{"formula": "LiBiTe2", "sg": "P3m1", "xc": "HSE06 with spin-orbit coupling", "calculated band gap [eV]": 0.69}
{"formula": "CsPbCl3 (cesium lead trichloride)", "sg": "Pnma", "xc": "HSE06", "calculated band gap [eV]": 4.24}
{"formula": "Ga2Al5As7", "sg": "C2", "case": "(100) in-plane biaxial strain of -1.5%", "xc": "PBE0@PBE", "calculated band gap [eV]": 2.56}
{"formula": "MgBe2N2", "sg": "P-3m1", "case": "-0.5% [0001] uniaxial strain", "xc": "PBE0", "calculated band gap [eV]": 6.16}
{"formula": "TiCrS2", "sg": "P-3m1", "xc": "PBE", "calculated band gap [eV]": 0.00}
{"formula": "ordered CdSe0.25Te0.75", "sg": "P-4m2", "case": "in the unit cell of Hg4SeTe3", "xc": "PBEsol0", "calculated band gap [eV]": 1.84}
{"formula": "Cu3P (cuprous phosphide)", "sg": "P63/mmc", "xc": "HSE06", "calculated band gap [eV]": 0.00}
{"formula": "Nowotny–Juza lithium zinc nitride", "xc": "PBE0@PBE", "calculated band gap [eV]": 2.54, "experiment": "band gap 1.91 eV (at an unstated temperature)"}
{"formula": "CoAsS (cobalt arsenic sulfide)", "sg": "Pmn21", "xc": "HSE06", "calculated band gap [eV]": 0.82, "experiment": "CoAsS (cobaltite, Pca21): band gap 0.5 eV"}
{"formula": "Li2GeF6", "sg": "P42/mnm", "xc": "r2SCAN+rVV10", "calculated band gap [eV]": 7.26}
{"formula": "AlB3N4", "sg": "P-43m", "case": "applied [110]–[001] shear of +2.25%", "xc": "GW (G0W0 from PBE)", "calculated band gap [eV]": 4.99}
{"formula": "PtS (platinum monosulfide)", "sg": "P42/mmc", "case": "at 8 GPa", "xc": "GW (G0W0 from PBE)", "calculated band gap [eV]": 0.92, "experiment": "PtS (tetragonal, B17, P42/mmc): band gap 0.64 eV (polycrystal, thermal gap, p-type)"}
{"formula": "Li2BeF4", "sg": "I-42m", "xc": "r2SCANh", "calculated band gap [eV]": 9.77}
{"formula": "AlB2-type plutonium diboride", "xc": "PBE", "calculated band gap [eV]": 0.00}
{"formula": "KTh2Nb3O12", "sg": "C2/c", "xc": "HSE06", "calculated band gap [eV]": 5.22}
{"formula": "HfZr5N6", "sg": "P-6m2", "xc": "PBE", "calculated band gap [eV]": 0.00}
{"formula": "rock-salt gallium(III) nitride", "xc": "r2SCAN+rVV10", "calculated band gap [eV]": 1.19, "experiment": "GaN (hexagonal, P63mc): band gap 3.5 eV (0 K)"}
{"formula": "Be2GeSe4", "sg": "I-4", "xc": "r2SCAN+rVV10", "calculated band gap [eV]": 1.28}
{"formula": "Cu6PbSb", "sg": "P4/mmm", "xc": "PBEsol", "calculated band gap [eV]": 0.00}
{"formula": "SrBi2O6", "sg": "P-31m", "xc": "HSE06", "calculated band gap [eV]": 2.92, "experiment": "optical gap 1.93 eV (diffuse reflectance)"}
{"formula": "CaI2 (calcium diiodide)", "sg": "Pnnm", "case": "-0.8% [010] uniaxial strain", "xc": "r2SCAN", "calculated band gap [eV]": 3.99, "experiment": "unstrained CaI2 (P-3m1): band gap 6.0 eV"}
{"formula": "rock-salt strontium sulphide", "xc": "HSE06@PBE", "calculated band gap [eV]": 3.47, "experiment": "band gap 4.1 eV"}
{"formula": "Cd2SeTe", "sg": "P3m1", "xc": "HSE06@PBE", "calculated band gap [eV]": 1.00}
{"formula": "Rb2MgHfO4", "sg": "P2/m", "xc": "HSE06", "calculated band gap [eV]": 4.76}
{"formula": "rock-salt NaCl", "sg": "Fm-3m", "case": "+1.6% uniaxial strain along [110], other dimensions held", "xc": "HSE06@PBE", "calculated band gap [eV]": 6.39, "experiment": "unstrained NaCl (rock-salt, Fm-3m): band gap 8.5 eV (approximate)"}
{"formula": "RbTa(PO4)2", "sg": "C2/c", "case": "start: r²SCAN", "xc": "GW (G0W0 from r2SCAN)", "calculated band gap [eV]": 6.60}
{"formula": "NaCa2LaS4", "sg": "Cmmm", "xc": "r2SCAN+rVV10", "calculated band gap [eV]": 2.68}
{"formula": "tetragonal germanium oxide", "xc": "HSE06", "calculated band gap [eV]": 3.74, "experiment": "band gap 4.68 eV (rutile)"}
{"formula": "sinoite (disilicon dinitride oxide)", "case": "+1% [010] uniaxial strain", "xc": "PBE0@PBE", "calculated band gap [eV]": 7.23}
{"formula": "CuCoSe2Br4", "sg": "C2", "xc": "HSE06", "calculated band gap [eV]": 1.22}
{"formula": "antifluorite Na2Se", "sg": "Fm-3m", "xc": "GW (G0W0 from PBE)", "calculated band gap [eV]": 3.64}
{"formula": "Na5Co2Al3O10", "sg": "C2/m", "xc": "HSE06", "calculated band gap [eV]": 4.53}